Measured properties

Nb (bcc, Im-3m, 2 atoms per cell) | measured | volume of the unit cell 36 Å³
Ca(OH)2 (Cd(OH)2 type, P-3m1, Z = 1, 133 K, neutron diffraction) | measured | volume of the unit cell 54 Å³
H4C6Br2NCl (P21/c, 56 atoms per cell, 296 K, diffraction) | measured | volume of the unit cell 803 Å³
NdH3CSO7 (P41, 52 atoms per cell, 293 K, diffraction) | measured | volume of the unit cell 568 Å³
Rh (fcc, Fm-3m, 4 atoms per cell, 298 K) | measured | volume of the unit cell 55 Å³
K2NaMoF6 (Fm-3m, 40 atoms per cell, diffraction) | measured | volume of the unit cell 614 Å³
HgTm (CsCl type, Pm-3m, 2 atoms per cell, 298 K) | measured | volume of the unit cell 48 Å³
Hg2C2S3I4 (P21/c, Z = 4, 173 K, diffraction) | measured | volume of the unit cell 1290 Å³